Simulation summary

* TaIr3 [I4/mmm]: r2SCAN meta-GGA density of states N(E) averaged over approximately EF ± 0.2 eV 0.513 states/eV per atom, G_Hill 209.8 GPa, Hill Young's modulus EH 523.6 GPa, elastic constant C11 545.1 GPa, elastic constant C12 256.9 GPa, elastic constant C13 233.6 GPa
* intermetallic TiNb6Rh [Cmmm, orthorhombic]: r2SCAN meta-GGA computed energy gap 0.00 eV
* NaCl-type strontium sulphide, on the r2SCAN+rVV10 structure: HSE06 with spin-orbit coupling computed energy gap 3.40 eV [experimental value: band gap = 4.1 eV]
* Y6Sb3AsS2 [C2/m, monoclinic]: r2SCAN+rVV10 electron occupation of the 4d subshell per yttrium atom 2.0, electron occupation of the 5s subshell per antimony atom 1.5, mean energy of the filled antimony 5s states measured from the Fermi level -9.74 eV, electron occupation of the 5p subshell per antimony atom 3.9, mean energy of the filled antimony 5p states measured from the Fermi level -2.80 eV, electron occupation of the 4s subshell per arsenic atom 1.5